The ionization energy of No is 6.63 eV. For Lr, the ionization energy is 4.96 eV.